Simulation summary

According to DFT-PBEsol, wurtzite CdS (P6_3mc, hexagonal) (+1% uniaxial strain along [0001]) has a lowest optical phonon frequency at Γ (imaginary shown as negative) of 42.39 cm^-1.
According to DFT-r2SCAN, NdBi2O4Br (P4/mmm) (at 600 K) has a phonon thermal conductivity along the a axis of 4.0 W m⁻¹ K⁻¹, a b-axis lattice thermal conductivity of 4.0 W m⁻¹ K⁻¹ and a lattice thermal conductivity along the c axis of 0.70 W m⁻¹ K⁻¹.
According to DFT-r2SCAN, calcite-type BGaO3(10-11) surface (half a layer of Ga termination above O) has a filled surface-state level above E_v of 0.70 eV, a surface LUMO depth below the bulk conduction band minimum of 0.11 eV and a mean of the two principal surface stresses (tension positive) of 0.1 N/m.
According to DFT-r2SCAN, AlB5N6(100) surface (C2, monoclinic) (7.9 Å film) has a surface electron affinity (EA) of 4.37 eV.
At the DFT-r2SCAN level, Bi3Cl2O4Rb (Amm2, orthorhombic) shows a calculated SOC-corrected minimum direct gap of 2.79 eV.
According to r2SCAN+U (on a learned potential's structures, which DFT didn't relax again where its forces were small, with any size correction from that potential's own relaxations), iron titanium oxide (Fe2TiO5) (Cmcm, orthorhombic) (remark: here with no correction for the supercell's size) has an E_m (O vacancy, 3D) of 1.64 eV.
At the DFT-r2SCAN level, YCoGe2 (Cmcm) shows a G-modulus of 45 GPa and a modulus of elasticity in tension of 120 GPa.
According to DFT-r2SCAN, titanium manganese germanide (TiMnGe) (Pnma, orthorhombic) has a volume of 15.1 Å³ per atom.
At the r2SCAN+rVV10 and r2SCAN level, K2SrCdSb2 (Pmc21) shows a maximum squared thickness-shear coupling factor of 6.4 %, a largest effective transverse piezoelectric coefficient of a clamped film of 0.51 C/m² and a highest figure of merit for piezoelectric energy harvesting of 2.0 GPa.
According to HISS+SOC, lead cadmium sulfide (Pb3Cd2S5) (I4/mmm, tetragonal) (+1.5% biaxial strain in the (100) plane, other dimensions held) has a calculated band-gap energy of 0.87 eV.
At the r2SCAN+rVV10 with HSE06 band edges level, F-43m ZnTe(110) on F-43m InAs(110), fit 2 (remark: this method missed its lab check) shows a barrier height for holes going from ZnTe to InAs of -0.20 eV and a barrier height for electrons going from InAs to ZnTe of 1.55 eV.
In experiments on AgLa (Pm-3m), the bulk modulus is 48.9 GPa (270 K, from measured elastic constants). According to HSE06+D3, B2 AgLa has a compression modulus of 59 GPa.
According to r2SCAN+rVV10, AsIrLa4Se2 (P2/m, monoclinic) has a La–Ir nearest-neighbor distance of 2.81 angstrom, a La–As nearest-neighbor distance of 2.99 angstrom and a La–Se nearest-neighbor distance of 3.06 angstrom.
According to DFT-r2SCAN, intermetallic ZrPdGa (P-6m2, hexagonal) has an imaginary part of the dielectric constant due to interband transitions at 0.5 eV of 38, an imaginary part of the dielectric constant due to interband transitions at 0.75 eV of 36, an imaginary part of the dielectric constant due to interband transitions at 1 eV of 28, an imaginary part of the dielectric constant due to interband transitions at 1.25 eV of 25, an imaginary part of the dielectric constant due to interband transitions at 1.5 eV of 17 and an imaginary part of the dielectric constant due to interband transitions at 2 eV of 14.
According to r2SCAN+U, MnIn2F8 (C2/m) has a mean Bader basin volume V_Bader of Mn of 10.4 Å^3, a mean Bader basin volume V_Bader of In of 11.0 Å^3 and a mean Bader basin volume V_Bader of F of 14.5 Å^3.
At the DFT-r2SCAN level, intermetallic Co3CuAl4 (P4/mmm, tetragonal) shows an imaginary part of the dielectric constant due to interband transitions at 3 eV of 11 and an imaginary part of the dielectric constant due to interband transitions at 5 eV of 9.2.